DFT results

1. VO2 (vanadium oxide) (Pnma, No. 62): r2SCAN+U bulk modulus 16 GPa; vs experiment: VO2 (monoclinic M1, P21/c): bulk modulus = 194 GPa (single crystal, 300 K, single-crystal XRD equation of state)